Computed values

- LiBaZr2F11 (I4/m): r2SCAN constant-volume specific heat capacity at 298 K 0.584 J g⁻¹ K⁻¹
- epsilon-triiron nitride: PBEsol+DMFT long-time d-shell moment in the paramagnet (maximum over sites) 1.252 μB, largest instantaneous d-shell magnetic moment 2.152 μB, quasiparticle mass enhancement 2.869
- AgZn2GaSe4 (I-42m), fluorine atom occupying a selenium lattice site: r²SCAN with HSE06 band edges ZPL (h⁺ capture at q = -1) 1.05 eV, lattice reorganization energy λ (h⁺ capture, initial q = -1) 0.40 eV, average phonon energy for hole capture in charge state -1 18 meV, lower-bound estimate of the Huang–Rhys parameter S for hole trapping in charge state -1 21.7, classical hole capture barrier from the configuration coordinate diagram (initial charge -1) 0.27 eV, PL peak position for radiative hole capture by the -1 charge state 0.66 eV
- potassium metavanadate (KVO3) (Pbcm): HSE06+D3 volume 15.2 Å^3/atom; vs measured: volume = 15.87 Å³/atom (diffraction)
- AlB2-type YSi2(10-10)/orthorhombic ZnSb(100): r²SCAN+rVV10 with HSE06 band edges (remark: this method failed a lab check: a barrier's change between two metals on one substrate) n-type Schottky barrier 0.59 eV
- CuCrTaO6 (P4_2nm): r²SCAN+U distance to the convex hull 116 meV atom⁻¹, ρ 7.03 g/cm^3, E_form (SOC) -2.020 eV per atom
- Pb2MgPuO8 (Cmmm): r2SCAN electron DOS effective mass 12 m0, electron effective density of states (Nc) at room temperature 1e+21 cm⁻³, energy distance to the next-lowest conduction band with the same spin orientation 0.12 eV, hole effective mass 5.2 m0, hole density-of-states effective mass 7.3 m0, 300 K effective density of valence-band states NV 5e+20 cm⁻³
- tin disulfide (SnS2) (R-3m), (0001) biaxial strain, ε = +1.6%: HSE06+D3(BJ) volume 22.2 Å^3/atom
- RhSbS3 (P2_1/m), 2D form, 2 ML: PET-MAD-S 1.6+D3(BJ) (machine-learned potential) energy of cleavage 0.40 J/m^2
- MnGa5 (I4/mcm): PBEsol electronic DOS in a window of about ±0.4 eV centered on the Fermi energy 0.618 states/eV per atom, spin polarization around the Fermi energy -14.32 %, highest spin moment of any atom 1.394 μB
- VPd5S (P4/mmm): r2SCAN formation enthalpy -0.26 eV per atom
- Cu3VO6 (Cmc21), at 300 K: r2SCAN phonon frequency below which 50% of the heat is carried for a grain size of 100 nm 97 cm-1
- HfTaNiP (P21/m): r2SCAN average interband dielectric loss factor ε″ over the 800–2500 nm band 27
- La4YON4 (C2/m), (101) surface plane: PBEsol E_surf 0.79 J/m^2
- CdMo6Se8 (R-3): r2SCAN net spin moment 0.00 μB/atom
- La12Co5Ru (C2/m): r²SCAN+rVV10 free-carrier plasma frequency 2.85 eV, rms Fermi velocity ⟨v_F²⟩^(1/2) 3.09 ×10⁵ m/s, electrical resistivity times electron MFP 20.2 ×10⁻¹⁶ Ω m², minimum plasma frequency 2.32 eV, plasma frequency along the direction where it is highest 3.15 eV, ρ × λ (best axis) 16.9 ×10⁻¹⁶ Ω m²
- Fm-3m CsF(100) on Pm-3m SrTiO3(100): r²SCAN+rVV10 W_sep 0.712 J/m^2, minimum atom–atom distance between film and substrate 1.95 Å, interfacial dipole shift -2.08 eV
- AgPdCrO4 (Imma): r²SCAN+U energy separation to the next valence band of the same spin 0.00 eV
- Ra3BiO (Pm-3m): r²SCAN+rVV10 ρ 8.56 g/cm^3, energy relative to competing phases 77 meV atom⁻¹, cohesive energy Ec 3.62 eV per atom, N(EF) 0.52 per eV per atom
- Y4AgAl12 (Im-3m): r2SCAN CIE L* 81, CIELAB a* 3, CIELAB b* (+ yellow, − blue) -4, chroma in the CIE L*a*b* colour space 5
- CrNi5 (P4/mmm): PBEsol+SOC calculated band-gap energy 0.00 eV
- Mg9V10O24 (P-1): r²SCAN+U formation enthalpy -2.68 eV per atom
- tetragonal spinel copper chromite: r²SCAN+U B0 188 GPa; vs measured: bulk modulus = 152 GPa (powder, 300 K, diamond-cell X-ray diffraction in helium)
- Y2Rh3Sn5 (Cmc21): r2SCAN free-carrier plasma frequency 3.19 eV, rms Fermi velocity ⟨v_F²⟩^(1/2) 4.49 ×10⁵ m/s, electrical resistivity times electron MFP 23.1 ×10⁻¹⁶ Ω m², minimum plasma frequency 1.42 eV, plasma frequency along the direction where it is highest 4.82 eV, ρ × λ (best axis) 10.7 ×10⁻¹⁶ Ω m²
- BaSrCu3AmO6 (P4mm): r2SCAN N(EF) with SOC 0.27 per eV per atom
- Ba4PtTi2O10 (Cmce), vacant titanium site: r²SCAN with HSE06 band edges transition level ε(3-/4-) measured from the VBM 1.73 eV, transition level ε(3-/4-) measured down from the CBM 1.97 eV
- Cs2AgIrF6 (Fm-3m): r2SCAN Vzz(Cs) 0.00 ×10²¹ V/m², Vzz(Ag) 0.00 ×10²¹ V/m², Vzz(Ir) 0.00 ×10²¹ V/m², Vzz(F) 16.8 ×10²¹ V/m², F quadrupolar asymmetry parameter ηQ 0.00
- In3Al3Se2Te4 (Cm), (001) biaxial strain, ε∥ = +1%, ε⊥ = 0: HSE06+D3 calculated direct band gap 1.917 eV, strain energy per atom 1.029 meV atom⁻¹, ⟨σ∥⟩ (tension positive) 0.501 GPa
- Fe2Pd8Pt (C2/m): r2SCAN local magnetic moment on Fe 3.53 μB, local magnetic moment on Pt 0.35 μB
- Ba3Fe2ZrO9 (P-3m1): r²SCAN+U average volume of barium atoms by Bader partitioning 20.7 Å^3, average volume of iron atoms by Bader partitioning 7.2 Å^3, average volume of zirconium atoms by Bader partitioning 9.8 Å^3, average volume of oxygen atoms by Bader partitioning 12.4 Å^3
- VCrZn4 (F-43m): r2SCAN formation enthalpy -0.10 eV per atom
- an amorphous solid of 20.0% Ge, 8.0% Se, 72.0% Te by atoms: r²SCAN+rVV10 (remark: a learned potential made the glass) phonon heat capacity Cv(100 K) in the harmonic approximation 0.178 J g⁻¹ K⁻¹, phonon heat capacity Cv(150 K) in the harmonic approximation 0.198 J g⁻¹ K⁻¹, phonon heat capacity Cv(200 K) in the harmonic approximation 0.207 J g⁻¹ K⁻¹, phonon heat capacity Cv(250 K) in the harmonic approximation 0.212 J g⁻¹ K⁻¹, phonon heat capacity Cv(300 K) in the harmonic approximation 0.215 J g⁻¹ K⁻¹, phonon heat capacity Cv(400 K) in the harmonic approximation 0.218 J g⁻¹ K⁻¹